{"formula": "(001)-oriented tetragonal SrSnO3 surface", "xc": "band alignment in G0W0 (on r2SCAN's bands)", "remark": "from the mean of two faces 1.5 eV apart; about 1.7 eV more on a face of like energy; the crystal distorts in a learned potential", "surface ionisation energy by G0W0 at the most stable face [eV]": 6.59, "surface electron affinity by G0W0 [eV]": 2.41, "experimental value": "SrSnO3 (Pnma): surface ionisation energy = 8.024 eV (film, 11 nm, in situ UPS)"}
{"formula": "Ba2LaAlO5 (barium lanthanum aluminum oxide)", "sg": "Fmmm", "case": "(111) slab", "xc": "band alignment in G0W0 (on r2SCAN's bands)", "remark": "the crystal distorts in a learned potential", "surface ionisation energy by G0W0 at the most stable face [eV]": 5.47, "surface electron affinity by G0W0 [eV]": 0.41}